Task: estimate the HSE06+SOC result for electrons in the conduction band of rhombohedral LaAg3Se3 (R-3).
Answer: highest power factor over relaxation time (300 K) 1.8 ×10¹⁰ W/(m K² s), highest power factor over relaxation time (600 K) 4.8 ×10¹⁰ W/(m K² s) and highest power factor over relaxation time (900 K) 8.4 ×10¹⁰ W/(m K² s)

Task: estimate the DFT (r2SCAN) result for tetragonal FeCoPd6 (P4/mmm) (2.5 GPa).
Answer: magnetic moment 0.95 μB/atom

Q: What does DFT (r2SCAN) give for rhombohedral Ag2Zn(CO3)2 (R-3)?
A: The isochoric specific heat at 298 K is 0.465 J/(g K).

Task: estimate the r2SCAN, against HSE06's band edges result for the O vacancy (VO) in monoclinic NaLi2BO3 (P2_1/m).
Answer: defect's donor level, below the conduction-band bottom 2.90 eV and defect's deepest level, from the nearer band edge 2.90 eV

Task: estimate the r2SCAN+U+rVV10 result for triclinic K2MnGeCl6 (P-1).
Answer: formation energy -1.66 eV/atom

Q: What does DFT (r2SCAN) give for tetragonal La2TiIr3Ge4 (P-4m2)?
A: The mean interband ε2 from 800 to 2500 nm is 29.

Q: What does DFT (r2SCAN) give for hexagonal Zr4InC2P (P-6m2)?
A: The reflectance (450 nm) is 43 %, the reflectance (550 nm) is 45 %, the reflectance (633 nm) is 46 % and the reflectance (650 nm) is 46 %.

Q: What does r2SCAN+rVV10 give for monoclinic AlCl3 (C2/m) (calculated at 600 K)?
A: The lattice thermal conductivity (a) is 4.7 W/(m K), the lattice thermal conductivity (b) is 4.7 W/(m K) and the lattice thermal conductivity (c) is 1.1 W/(m K).

Q: What does r2SCAN+rVV10 give for orthorhombic BaP4Te2(001) (Pnma) (Te-terminated, with P, P, BaTe and 2 P beneath)?
A: The outer atoms move out from slab middle (Te) is -0.14 Å.

Q: What does HSE06+BSE give for CF4 phase II (1 GPa)?
A: The binding energy of the lowest direct exciton is 3.379 eV, the energy of the lowest bright exciton is 9.763 eV and the refractive index at 589 nm with excitons is 1.364.

Q: What does BEEF-vdW give for Cd substituting for Cr in Cu2Cr3TaS8 (R-3m) (1 in 6) (remark: not the ground state)?
A: The density of states within about 0.4 eV of the Fermi level is 0.364 states/eV per atom, the spin polarisation near the Fermi level is 57.65 %, the net spin moment of the cell is 14.1 μB and the largest spin moment on one atom is 2.870 μB.

Q: What does DFT (r2SCAN) give for ZrTiN2 (R-3m)?
A: The plasma energy is 7.5 eV, the root mean square Fermi speed is 0.77 ×10⁶ m/s, the states of both spins at Fermi level is 0.39 per eV per atom, the electron phonon coupling lambda is 0.82, the transport electron phonon coupling is 1.08 and the phonon energy below which half of the transport coupling lies is 26 meV.

Q: What does SevenNet-l3i5 (machine-learned potential) give for cubic Mn4N (Pm-3m)?
A: The volume is 10.5 Å³/atom.
As measured, Mn4N (Pm-3m) has a volume of 11.57 Å³/atom (diffraction).

Q: What does r2SCAN+rVV10 give for orthorhombic YAlO3 (100) on top of cubic Li2Se (110)?
A: The work of separation is 0.88 J/m², the shortest distance across is 1.89 Å and the interface dipole is -0.81 eV.

Q: What does r2SCAN+U give for cubic PrCu3Fe4O12 (Im-3) (calculated at 300 K)?
A: The isotopically pure lattice thermal conductivity is 12 W/(m K), the isochoric heat capacity is 3.12 MJ/(m³ K), the heat capacity weighted anharmonic linewidth percent of frequency is 1.4 and the cubic forces at classical thermal displacements percent of harmonic is 14.

Q: What does hybrid DFT (HSE06) give for pyrite-type MgTe2?
A: The calculated least direct gap is 1.89 eV and the calculated band gap with spin-orbit coupling is 1.78 eV.

Task: estimate the DFT (r2SCAN) result for tetragonal Sr3Nb2O7 (I4/mmm).
Answer: shear modulus 77.6 GPa, Young's modulus 200 GPa, Poisson ratio 0.29, density 5.55 g/cm³, hydrostatic bulk modulus 158 GPa and universal anisotropy index 0.48

Q: What does r2SCAN, without spin-orbit coupling, over all directions give for RhNbO4 (I41md)?
A: The electron effective mass is 2.27 m_e.

Task: estimate the r2SCAN+U result for Ba2YCr3O8 (P4/mmm).
Answer: unscreened plasma energy of free electrons 1.17 eV, least unscreened plasma energy over polarisations 0.54 eV, lowest plasmon 0.56 eV, interband onset 1.31 eV, width of clear window above plasmon 0.75 eV and sunlight absorbed by an opaque piece 83 %

Task: estimate the DFT (r2SCAN) result for trigonal ordered Ge0.25Si0.75 (P3m1) (2 GPa).
Answer: lattice constant a 3.838 Å, lattice constant c 6.349 Å, density 3.216 g/cm³, mean distance to the nearest neighbour 2.353 Å, shortest distance from Ge to its first shell of neighbours 2.366 Å and longest distance from Ge to its first shell of neighbours 2.396 Å

Task: estimate the DFT (r2SCAN) result for pyrite-type NiSe2 (Pa-3).
Answer: cohesive energy 3.56 eV per atom

Task: estimate the the learned potential PET-MAD, at its own relaxed structure and not DFT's result for hexagonal Na2Pb (P6_3/mmc).
Answer: volume in a learned potential, at its own relaxed structure 29.22 Å³ per atom, formation energy in a learned potential, at its own relaxed structures -0.226 eV per atom and energy above rivals in a learned potential, at its own relaxed structures 36 meV per atom

Task: estimate the DFT-PBEsol result for monoclinic Li4Ba3SrP4 (C2/m) (remark: doubtful: differences from other cells or methods may come from unequal k-meshes, smearings or other settings).
Answer: mean linear thermal expansion coefficient at 300 K 13.85 10⁻⁶/K and mean Grüneisen parameter at 300 K 1.151

Task: estimate the DFT (r2SCAN) result for rhombohedral Cm2SeS (R-3m).
Answer: formation energy with spin-orbit coupling -2.001 eV/atom and states at Fermi level with spin-orbit coupling 0.40 per eV per atom

Task: estimate the DFT (r2SCAN) result for tetragonal TiTa2O6(110) (P4_2/mnm).
Answer: surface ionization energy 4.08 eV

Task: estimate the DFT (r2SCAN) result for monoclinic WO3 (P2_1/c).
Answer: electron Frohlich coupling 2.08, electron polaron binding 177 meV, hole Frohlich coupling 3.95, hole polaron binding 346 meV and mean longitudinal polar phonon 84 meV

Task: estimate the r2SCAN+SOC result for electrons in ZnV2O6 (P-1).
Answer: highest power factor over relaxation time (300 K) 11 ×10¹⁰ W/(m K² s), highest power factor over relaxation time (600 K) 20 ×10¹⁰ W/(m K² s) and highest power factor over relaxation time (900 K) 21 ×10¹⁰ W/(m K² s)

Task: estimate the DFT (r2SCAN) result for tetragonal HfTaMo (I4mm).
Answer: quadrupole coupling size (Ta) 855 MHz, highest NQR line (Ta) 183 MHz, field gradient Vzz (Mo) 4.19 ×10²¹ V/m², field gradient's asymmetry (Mo) 0.00, quadrupole coupling size (Mo) 2.23 MHz and highest NQR line (Mo) 0.669 MHz

Task: estimate the r2SCAN with HSE06 band edges result for P-site O (OP) in cubic Ag3Sn2Ge3P6 (I-43m) (growth conditions giving the lowest defect formation energy).
Answer: formation energy with Fermi level in mid gap 1.99 eV

Q: What does DFT (r2SCAN) give for gamma-Ti3O5(310)?
A: The surface energy is 1.21 J/m2.

Q: What does PET-MAD-S 1.6 (machine-learned potential) give for Y-site Sb (SbY) in hexagonal YSi2 (substituted fraction x = 1/8)?
A: The substitution energy is 4.47 eV.

Q: What does DFT (r2SCAN) give for triclinic ordered Ba0.5Ca0.5O2(110) (P-1) (O-terminated, with O and BaCa beneath, from the bulk band edges)?
A: The surface ionization energy is 3.84 eV.